Mo$_2$P$_3$ (space group P$\bar{6}$m2) by r²SCAN -> modulus of rigidity 104 GPa, E-modulus 262 GPa, Poisson's ratio 0.26, mass density 6.07 g/cm³, bulk modulus 171 GPa, universal anisotropy index A^U 0.30
Fe$_2$Pt (space group C2/m), at 3 GPa by PET-OMat-S (machine-learned potential) -> cell volume per atom 13.1 Å³ per atom
Cs$_2$PtSe$_2$ (space group Immm) by r2SCAN+rVV10 -> ratio of bulk to shear moduli (K/G) 2.35, v$_l$ 2.83 km s⁻¹, transverse sound velocity 1.48 km s⁻¹, average sound speed v$_{avg}$ 1.65 km s⁻¹, Debye temperature 156 K, glass limit of κ$_{lat}$ 0.32 W/m·K
chalcopyrite zinc germanium diarsenide by revPBE+D3 -> C$_{33}$ 104 GPa, C$_{44}$ 53.1 GPa, C$_{66}$ 52.1 GPa
GaAl3As2Sb2 (space group R3m), neutral Sb-on-As antisite (next to 4 Al), 32-atom cell, from the pure elements by HSE06 (remark: doubtful: it includes the strain energy of another functional's geometry) -> E$_f$ 0.63 eV
Fr$_2$MgZnI$_6$ (space group P$\bar{3}$m1) by HLE16 -> computed energy gap 3.09 eV
C$_{13}$SbN$_2$H$_{11}$Br$_2$ (space group Cm) by r2SCAN+rVV10 -> m$_h$* (∥ b) 5.9 m_e, hole mass along an axis tilted 8° from [101] 6.2 m_e, hole mass along an axis tilted 11° from [10$\bar{1}$] 12 m_e
Fr2ZrW3O12 (space group C2) by r2SCAN+U -> formation energy from the elements -2.57 eV per atom
PtSe (space group R$\bar{3}$m) by PET-MAD-S 1.6 (machine-learned potential) (remark: doubtful: it includes the strain energy of another functional's geometry) -> formation energy from the elements -0.33 eV per atom
HgAuAsS3 (space group Cc) by r2SCAN+rVV10 -> As 4p orbital occupancy per atom 2.8, S 3p orbital occupancy per atom 4.6, mean energy of the filled sulfur 3p states measured from the valence band edge -3.19 eV
LaCeCuS$_4$ (space group P2$_1$/m) by r²SCAN -> transport spin polarization -19 %
HfTiS3Se (space group Cm) by HSE06+D3 -> computed energy gap 0.94 eV
Cs3ZnH5 (space group I4/mcm), Cu on Zn's site by r2SCAN with HSE06 band edges -> ZPL (e⁻ capture at q = 0) 2.24 eV, lattice relaxation energy for electron capture by the 0 charge state 1.25 eV, average vibrational quantum for electron capture by a centre of charge 0 80 meV, classical electron capture barrier for charge state 0 0.20 eV, PL band maximum ħω_max for radiative capture of a CBM electron in charge state 0 0.99 eV, free-to-bound emission linewidth at 300 K (electron capture in charge state 0) 0.78 eV
Na$_2$AgBiBr$_6$ (space group R3) by r2SCAN+rVV10 -> closest Ag–Br contact distance 2.80 Å, closest Bi–Br contact distance 2.86 Å, closest Na–Br contact distance 2.88 Å
Hf$_5$SSe$_9$ (space group Cm), sheet, 1 layer by PET-OMat-S+D3(BJ) (machine-learned potential) -> energy of cleavage 0.42 J/m^2
Ca$_3$Ir$_2$Zn (space group R$\bar{3}$c) by r²SCAN -> ε$_2$ at 0.5 eV excluding the intraband (Drude) term 9.8, ε$_2$ at 0.75 eV excluding the intraband (Drude) term 8.6, ε$_2$ at 1 eV excluding the intraband (Drude) term 11, ε$_2$ at 1.25 eV excluding the intraband (Drude) term 13, ε$_2$ at 1.5 eV excluding the intraband (Drude) term 16, ε$_2$ at 2 eV excluding the intraband (Drude) term 11
Cd$_2$Te$_3$O$_8$ (space group C2/c), temperature: 900, bands: hse06, carriers: electrons, doping: 19 by strained cells' levels (r2SCAN, without spin-orbit coupling) -> electron DP constant 1.2 eV
C2H2K2N8O5 (space group Pnna) by r2SCAN+SOC -> r2SCAN band gap with spin-orbit coupling 1.54 eV
čejkaite (tetrasodium uranyl tricarbonate) (space group Cc) by r²SCAN -> cell volume per atom 12.5 Å³ per atom [experimental value: volume = 12.68 Å³/atom (298 K, diffraction)]
Ag$_2$GeSiS$_4$ (space group Pmn2$_1$) by r²SCAN -> computed lowest direct bandgap 2.17 eV
Ti2MnPt (space group P4/mmm) by r²SCAN -> 400–700 nm absorption cross section per volume of a sphere in water in the small-particle limit 19 μm²/μm³, 700–1350 nm absorption cross section per volume of a sphere in water in the small-particle limit 5.0 μm²/μm³
Heusler Ru$_2$FeSi, transition: Curie by r2SCAN linear response -> mean-field Curie temperature from linear-response theory 785 K, Curie-Weiss temperature from linear response 785 K, magnon bandwidth from linear-response theory 127 meV, magnon stiffness (linear response) 340 meV Å²
chalcopyrite zinc tin diphosphide, -1% biaxial strain in the (001) plane by PBEsol (remark: without LO-TO splitting) -> highest-frequency Γ mode without LO–TO splitting 355 1/cm
Ti3Mo4 (space group I4/mmm), at 10 GPa by PBEsol -> near-Fermi-level density of states (DOS, window half-width ≈ 0.2 eV) 1.032 states/eV per atom